DFT results

trigonal Ti₃Nb₂N₆ (space group P-3m1, No. 164) was studied in r2SCAN, where its cell volume per atom equals 9.9 Å3/atom.

hexagonal iron(III) fluoride (space group P6₃/m, No. 176) was studied in r2SCAN+U, where its cell volume per atom equals 13.3 Å3/atom. In the lab, FeF3 (R-3c) shows a volume of 12.98 Å³/atom (diffraction).

Within rVV10, trigonal Sn₂S₃Te (space group P-3m1, No. 164) (+0.5% (0001) biaxial strain) is found to have a cell volume per atom of 26.3 Å3/atom.

monoclinic InAl₂GaN₂Sb₂ (space group Pm, No. 6) was studied in HSE06, where its cell volume per atom equals 19.5 Å3/atom.

Sc3Hf2N4 (space group R-3m) (+0.5% uniaxial strain along [0001]) was studied in PET-OMat-S (machine-learned potential), where its cell volume per atom equals 13.1 Å3/atom.

LiTl2CrF6 (space group R-3m) was studied in r2SCAN, where its cell volume per atom equals 14.2 Å3/atom.

Within PBEsol, hexagonal Nb₄TiC₃ (space group P6₃/mmc, No. 194) is found to have a cell volume per atom of 12.9 Å3/atom.

Within r2SCAN, r-TiAl₂ is found to have a cell volume per atom of 15.7 Å3/atom. Experiment gives TiAl2 (Cmmm) a volume of 16.09 Å³/atom (diffraction).

Sr2FeGeO6 (space group Fm-3m) was studied in r2SCAN+U, where its cell volume per atom equals 11.3 Å3/atom.

monoclinic LiSrBO₃ (space group P2₁/c, No. 14) was studied in PBE, where its cell volume per atom equals 12.1 Å3/atom. In experiments on it, the volume is 11.64 Å³/atom (diffraction).

orthorhombic Co₆Li₂CdSi₃ (space group Cmmm, No. 65) was studied in r2SCAN, where its cell volume per atom equals 11.3 Å3/atom.

Within r2SCAN, tetragonal BaMg₂Ge₂ (space group I4/mmm, No. 139) is found to have a cell volume per atom of 24.7 Å3/atom. In the lab, it shows a volume of 24.71 Å³/atom (diffraction).

Within r2SCAN, monoclinic AlAsS₂ (space group P2/c, No. 13) is found to have a cell volume per atom of 19.4 Å3/atom.

Within r2SCAN+rVV10, SrBr2·H2O (space group Pnma) is found to have a cell volume per atom of 18.5 Å3/atom.

Within r2SCAN, CaLaNi2P2 (space group P-3m1) is found to have a cell volume per atom of 18.4 Å3/atom.

Ca2GaNbO6 (space group I4/m) was studied in PBEsol, where its cell volume per atom equals 11.5 Å3/atom.

Within r2SCAN, monoclinic Na₂ScMnSe₄ (space group P2/m, No. 10) is found to have a cell volume per atom of 22.2 Å3/atom.

Cd3HgSe2Te2 (space group P3m1) was studied in PET-OMat-S (machine-learned potential), where its cell volume per atom equals 33.2 Å3/atom.

Within r2SCAN, trigonal Ge₆STe₅ (space group P-3m1, No. 164) is found to have a cell volume per atom of 25.4 Å3/atom.

tetragonal Zr₂FePd₉ (space group P4/mmm, No. 123) was studied in r2SCAN, where its cell volume per atom equals 15.5 Å3/atom.

C12H12CdI2N2 (space group C2/c) was studied in r2SCAN+rVV10, where its cell volume per atom equals 12.1 Å3/atom.

rhombohedral Sc₂Ag₄In (space group R-3m, No. 166) was studied in r2SCAN, where its cell volume per atom equals 19.2 Å3/atom.

SrZnSO5 (space group C2/c) was studied in HSE06, where its cell volume per atom equals 11.0 Å3/atom.

orthorhombic Ir₂NiCoAl₄ (space group Cmmm, No. 65) was studied in PBEsol, where its cell volume per atom equals 12.5 Å3/atom.